DFT results

Compound; Space group; Theory; Volume [Å³ per atom]; lab value
pyrite-type SnO2; Pa-3; r2SCAN meta-GGA; 11; SnO2 (P42/mnm): volume = 11.92 Å³/atom (diffraction)